formula & symmetry & case & method & remark & result & experiment \\
\hline
Ca$_{4}$Al$_{6}$O$_{13}$ (tetracalcium trialuminate) & I-43m & - & HSE06 & - & electronic contribution to the dielectric constant 2.50; index of refraction (n) 1.58; optical birefringence 0.000; reflectivity below the band gap 0.051; electronic contribution to the polarizability 27.0 Å³ per formula unit & - \\
K2BrCl & R-3m & - & r²SCAN+rVV10 & - & hole effective mass in the ab plane 2.9 m₀; hole mass parallel to the c-axis 19 m₀ & - \\
UC10O2N2H10Cl4 & P-1, triclinic & - & r²SCAN+rVV10 & - & principal EFG component V$_{zz}$ at the N site 1.41 ×10²¹ V/m²; electric field gradient asymmetry η at the nitrogen nucleus 0.26; N NQCC (absolute value) 0.699 MHz; highest nuclear quadrupole resonance frequency of nitrogen 0.570 MHz; principal EFG component V$_{zz}$ at the U site 73.1 ×10²¹ V/m²; electric field gradient asymmetry η at the uranium nucleus 0.14 & - \\
Ga1 S5 Sc1 Sr2 & Cmc2$_{1}$ & N substitutional on S, position 4a, x/a = 0, y/b = 0.05, z/c = 0.64 & r²SCAN with HSE06 band edges & - & (0/-) charge transition level above the VBM 0.91 eV; (0/-) charge transition level below the CBM 2.02 eV & - \\
Sn1 Te4 Y2 & Cm & at 2 gigapascals & r²SCAN & - & calculated lowest direct band-gap energy E$_{dir}$ 0.779 eV & - \\
K2PdBr4 & P4/mmm & (100) surface, ending in half a plane of K over 2 Br & r²SCAN+rVV10 & - & direction-averaged surface stress (tensile positive) -0.1 N/m & - \\
Ta8Co & I4/mmm & - & r²SCAN+rVV10 & the magnetic order is undecided & maximum local moment m$_{max}$ 1.39 μB; net magnetization 0.03 T; magnitude of the spin polarization at the Fermi level 8 %; energetic preference for ferromagnetism over the lowest-lying alternative ordering 4 meV per magnetic atom & - \\
Co4 Ni1 Pd1 & P2/m & - & PBEsol+SOC & - & calculated E$_{gap}$ 0.0 eV & - \\
cubic BZO & Pm-3m & - & r²SCAN & - & strongest IR peak position 198 1/cm; I$_{IR}$ of the strongest band 3335 km/mol; infrared intensity sum 6862 km/mol; highest LO frequency of the IR-active modes 691 1/cm & - \\
Co1 Ni2 Pd1 Si4 & Pm & -1.5% equibiaxial strain in (001) & PET-MAD-S 1.6 (machine-learned potential) & - & elastic strain energy 4.552 meV atom⁻¹; mean in-plane normal stress in the tension-positive convention -4.128 GPa & - \\
Hf3ZrTi4Pd4 & I4mm & - & PBEsol & - & V/N 17 Å3/atom & - \\
Ge3 Ni1 Tm1 & Cmmm & - & r²SCAN & - & V/N 17 Å3/atom & - \\
LiCmMo$_{2}$O$_{8}$ & I-4 & - & r²SCAN shifted to the HSE06 gap & - & index of refraction at 589 nm for light polarized perpendicular to the c-axis 2.20; n$_{c}$(589 nm) 2.12 & - \\
CsCl-type TiCo & - & - & r²SCAN & - & partial DOS of Ti 3d states at E$_{F}$ per eV and Ti atom 0.78; partial DOS of Co 3d states at E$_{F}$ per eV and Co atom 0.19 & - \\
Se (selenium) & C2/m & at 1 gigapascals & PET-OMat-S+D3(BJ) (machine-learned potential) & - & min. optical phonon freq. at Γ (imag. as negative) 30.98 1/cm & - \\
La36 Nb1 O72 W5 & P-1 & - & r²SCAN & - & enthalpy of formation -3.5 eV/atom & - \\
Li3Fe2(PO4)3 & P21/c & - & r²SCAN+U & - & V/N 11 Å3/atom & Li3Fe2(PO4)3 (R-3): volume 11.19 Å³/atom (diffraction) \\
In1 Mg2 O4 & I4/mmm & - & MACE-MPA-0 (machine-learned potential) & - & enthalpy of formation -1.6 eV/atom & - \\
CdHgO2 & P21/c & 2 + 2 superlattice & LDA & - & V/N 13 Å3/atom & CdHgO2 (C2/m): volume 15.04 Å³/atom (diffraction) \\
Ti10GaSb5 & I422 & - & r²SCAN & - & total magnetic moment per atom 0.0 μB/atom & - \\
Ba1 Si1 Zn1 & P6$_{3}$/mmc & -1.2% equibiaxial strain in (10-10) & PBEsol & - & V/N 25 Å3/atom & unstrained Ba1 Si1 Zn1 (P63/mmc): volume 26.90 Å³/atom (diffraction) \\
Ca1 Cu1 Pd1 Si2 & I-4m2 & - & r²SCAN & - & ρλ along the worst axis 12.7 ×10⁻¹⁶ Ω m² & - \\
Rb2Pb2Si2O7 & P-3m1 & - & r²SCAN shifted to the HSE06 gap & - & index of refraction at 589 nm for light polarized perpendicular to the c-axis 1.92; n$_{c}$(589 nm) 1.85 & - \\
Cr2 In2 S6 Ti1 & C2/m & - & r²SCAN & - & principal EFG component V$_{zz}$ at the In site -4.10 ×10²¹ V/m²; electric field gradient asymmetry η at the indium nucleus 0.05; In NQCC (absolute value) 76.6 MHz; highest nuclear quadrupole resonance frequency of indium 12.8 MHz; principal EFG component V$_{zz}$ at the Cr site -0.70 ×10²¹ V/m²; electric field gradient asymmetry η at the chromium nucleus 0.71 & - \\